Simulation summary

Within HSE06, molybdenum trioxide-II [P2₁/m, No. 11] is found to have a theoretical bandgap energy of 3.0 eV. As measured, MoO3 (Pnma) has a band gap of 2.9 eV (direct).

Within HSE06, rhombohedral Ba₈P₃NBr₄ [R-3m, No. 166] is found to have a theoretical bandgap energy of 1.8 eV.

rhombohedral Ba₂PtCu [R3m, No. 160] (-1.5% biaxial strain in the (0001) plane) was studied in PBEsol, where its theoretical bandgap energy equals 0.0 eV.

Within HSE06, Li8Ta7MoO24 [Cm] is found to have a theoretical bandgap energy of 2.1 eV.

Within B1WC, orthorhombic carbon dioxide [Pbcn, No. 60] is found to have a theoretical bandgap energy of 8.3 eV.

Within r²SCAN+U, trigonal Cs₃Hg₂NiF₉ [P-3m1, No. 164] is found to have a theoretical bandgap energy of 1.9 eV.

Within r²SCAN+U+rVV10, triclinic FeSb₂F₈ [P-1, No. 2] is found to have a theoretical bandgap energy of 3.4 eV.

rhombohedral MgY₂SiO₆ [R-3, No. 148] was studied in PBE0, where its theoretical bandgap energy equals 7.7 eV.

Within r²SCAN, the (110) surface of orthorhombic Ge₂Si [Cmc2₁, No. 36] (11.8 Å film, hydrogen-capped) is found to have a theoretical bandgap energy of 1.2 eV.

Within HSE06, CsTe4Se2 [P1] is found to have a theoretical bandgap energy of 1.2 eV.

Within HSE06, Na3Li3MnCl8 [R-3m] is found to have a theoretical bandgap energy of 5.6 eV.

YAP (yttrium orthoaluminate) was studied in PBE0, where its theoretical bandgap energy equals 8.2 eV.

Within HSEsol, tetragonal BeCN₂ [I-42d, No. 122] is found to have a theoretical bandgap energy of 5.8 eV.

triclinic Li₂CuW₂O₈ [P-1, No. 2] was studied in HSE06, where its theoretical bandgap energy equals 3.7 eV.

orthorhombic CuInSeS [I2₁2₁2₁, No. 24] was studied in r²SCANh, where its theoretical bandgap energy equals 0.9 eV. In experiments on CuInSeS (alloy, I-42d), the band gap is 1.2 eV.

Within RPBE, 1T-tin diselenide (remark: it relaxed far from the starting structure) is found to have a theoretical bandgap energy of 0.8 eV. Experimentally, SnSe2 (P-3m1) has a band gap of 1.03 eV (CdI2 type, single crystal, 77 K, indirect, forbidden transitions, phonon energy ignored, optical absorption edge).

orthorhombic Ta₉Cu [Cmmm, No. 65] (at 4.5 GPa) was studied in r²SCAN-L, where its theoretical bandgap energy equals 0.0 eV.

tetragonal ordered Hg₀.₅Cd₀.₅Se [I-42d, No. 122] was studied in HSE06, where its theoretical bandgap energy equals 0.7 eV.

Within LDA, monoclinic Pb₂CdO₂ICl [Cm, No. 8] is found to have a theoretical bandgap energy of 1.8 eV.

MgTlF3 [Pm-3m] was studied in r²SCAN, where its theoretical bandgap energy equals 4.6 eV.

Mg4ZnO5 [I4/m] (+0.5% biaxial strain in the (100) plane) was studied in HSE06, where its theoretical bandgap energy equals 5.2 eV.

Within HSE06, monoclinic K₂ThGeSeS₃ [Pm, No. 6] (on the lattice of K2ThSnSeS3) is found to have a theoretical bandgap energy of 2.6 eV.

trigonal PdCrSe₃ [P-31m, No. 162] was studied in HSE06+D3, where its theoretical bandgap energy equals 0.0 eV.

Within HSE06, SrI2 [Pbca] is found to have a theoretical bandgap energy of 4.9 eV.

monoclinic K₂Ge₂F₄ICl [Pm, No. 6] was studied in HSE06, where its theoretical bandgap energy equals 3.1 eV.

Within HSE06, K2Lu(CO3)(PO4) [P21/m] is found to have a theoretical bandgap energy of 6.2 eV.

orthorhombic Ag₃(NO₃)₂(N₃) [Cmc2₁, No. 36] was studied in HSE06, where its theoretical bandgap energy equals 3.6 eV.

Within HSE06+D3(BJ), C6Cl2N2S4 [P21/c] (at 4 GPa) is found to have a theoretical bandgap energy of 1.0 eV.

Within PBEsol, alpha-PbBiVO₅ (at 5 GPa) is found to have a theoretical bandgap energy of 2.4 eV.

monoclinic zinc orthotellurate [C2/c, No. 15] was studied in r²SCAN, where its theoretical bandgap energy equals 2.0 eV.

Within GW (G₀W₀@r²SCAN), orthorhombic magnesium orthogermanate [Pnma, No. 62] is found to have a theoretical bandgap energy of 6.8 eV. Experiment gives Mg2GeO4 (spinel, Fd-3m) an optical gap of 5.1 eV (film, spectroscopic ellipsometry).

monoclinic niobium(III) oxide [C2/c, No. 15] was studied in LDA, where its theoretical bandgap energy equals 0.0 eV.